At the DFT (r2SCAN) level, Au$_{3}$ScO$_{6}$ [P-1, triclinic] shows a constant-volume heat capacity (Cv, 50 K) of 41 J/(mol K), a constant-volume heat capacity (Cv, 100 K) of 92 J/(mol K), a constant-volume heat capacity (Cv, 200 K) of 152 J/(mol K), a constant-volume heat capacity (Cv, 298 K) of 189 J/(mol K), a constant-volume heat capacity (Cv, 600 K) of 230 J/(mol K) and a constant-volume heat capacity (Cv, 1000 K) of 242 J/(mol K).

According to DFT (r2SCAN), zinc hexafluorozirconate (ZnZrF$_{6}$) [R-3, rhombohedral] has a constant-volume heat capacity (Cv, 50 K) of 40.0 J/(mol K), a constant-volume heat capacity (Cv, 100 K) of 92.8 J/(mol K), a constant-volume heat capacity (Cv, 200 K) of 146.4 J/(mol K), a constant-volume heat capacity (Cv, 298 K) of 169.6 J/(mol K), a constant-volume heat capacity (Cv, 600 K) of 190.4 J/(mol K) and a constant-volume heat capacity (Cv, 1000 K) of 196.0 J/(mol K).

At the DFT (r2SCAN) level, Sr$_{2}$Pd$_{3}$In$_{2}$ [C2/m, monoclinic] shows an energy above the convex hull of 109 meV/atom, a cohesive energy of 3.56 eV per atom, a DOS(E$_{F}$) of 0.54 per eV per atom, an unrenormalised electronic heat capacity coefficient of 8.89 mJ/(mol K²) and a D$_{calc}$ of 7.20 g/cm³.

According to DFT (r2SCAN), Ca$_{2}$Au$_{15}$Bi$_{2}$ [R-3m, rhombohedral] has an energy above the convex hull of 38 meV/atom, a cohesive energy of 3.41 eV per atom, a DOS(E$_{F}$) of 0.32 per eV per atom, an unrenormalised electronic heat capacity coefficient of 14.4 mJ/(mol K²), a D$_{calc}$ of 14.58 g/cm³ and a SOC-corrected formation energy of -0.245 eV per atom.

At the PBEsol+DMFT level, NiAs-type titanium monosulfide (TiS) shows an electronic specific heat coefficient C$_{el}$/T of 4.768 mJ/(mol K²).

In the lab, ZrB2 (P6/mmm) shows a volume of 10.18 Å³/atom (diffraction), a density of 6.09 g/cm³ (AlB2 type, X-ray density), a bulk modulus of 218 GPa and a heat capacity of 48.2 J/(mol K) (C32, 298 K). According to DFT (r2SCAN), AlB2-type zirconium diboride (ZrB2) [P6/mmm, hexagonal] has a 300 K volume of 10.39 Å³ per atom, a ρ(300 K) of 6.01 g/cm³, a bulk modulus K$_{0}$ in the static approximation of 242 GPa, a bulk modulus B at 0 K of 236 GPa, a bulk modulus B at 300 K of 234 GPa and a Cp at 300 K of 48.9 J/(mol K).

According to DFT (r2SCAN), TlLu(CO$_{3}$)$_{2}$ [C2/c, monoclinic] has a constant-volume heat capacity (Cv, 50 K) of 57 J/(mol K), a constant-volume heat capacity (Cv, 100 K) of 100 J/(mol K), a constant-volume heat capacity (Cv, 200 K) of 139 J/(mol K), a constant-volume heat capacity (Cv, 298 K) of 163 J/(mol K), a constant-volume heat capacity (Cv, 600 K) of 208 J/(mol K) and a constant-volume heat capacity (Cv, 1000 K) of 231 J/(mol K).

According to r2SCAN, harmonic, CuHg2AlS4 [I-4] has a high-to-low edge ratio of the lowest-lying vibrational band gap at the r2SCAN level (1 if no gap opens) of 1.34, a zero-point energy (r2SCAN) of 36.6 meV/atom and a r2SCAN vibrational entropy at 298 K of 281.6 J/(mol K).

According to r2SCAN+rVV10, cesium tetrachloroaurate (CsAuCl$_{4}$) [C2/c, monoclinic] has a vibrational entropy S$_{vib}$ at T = 50 K of 60.0 J/(mol K), a vibrational entropy S$_{vib}$ at T = 100 K of 120.6 J/(mol K), a vibrational entropy S$_{vib}$ at T = 200 K of 203.4 J/(mol K), a vibrational entropy S$_{vib}$ at T = 298 K of 258.0 J/(mol K), a vibrational entropy S$_{vib}$ at T = 600 K of 358.8 J/(mol K) and a vibrational entropy S$_{vib}$ at T = 1000 K of 434.4 J/(mol K).

According to DFT (r2SCAN), Hf$_{2}$RhPt$_{5}$ [Pbam, orthorhombic] has an energy above the convex hull of 0.0 meV/atom, a cohesive energy of 6.94 eV per atom, a DOS(E$_{F}$) of 0.44 per eV per atom, an unrenormalised electronic heat capacity coefficient of 8.32 mJ/(mol K²), a D$_{calc}$ of 18.79 g/cm³ and a SOC-corrected formation energy of -1.101 eV per atom.

At the DFT (r2SCAN) level, Ca$_{8}$Rh$_{3}$Ag$_{2}$ [Cmmm, orthorhombic] shows an energy above the convex hull of 80 meV/atom, a cohesive energy of 3.24 eV per atom, a DOS(E$_{F}$) of 0.35 per eV per atom, an unrenormalised electronic heat capacity coefficient of 10.8 mJ/(mol K²) and a D$_{calc}$ of 3.97 g/cm³.

According to DFT (r2SCAN), Ba$_{3}$InSn$_{8}$ [P3m1, trigonal] has an energy above the convex hull of 134 meV/atom, a cohesive energy of 3.28 eV per atom, a DOS(E$_{F}$) of 0.33 per eV per atom, an unrenormalised electronic heat capacity coefficient of 9.4 mJ/(mol K²), a D$_{calc}$ of 6.41 g/cm³ and a SOC-corrected formation energy of -0.397 eV per atom.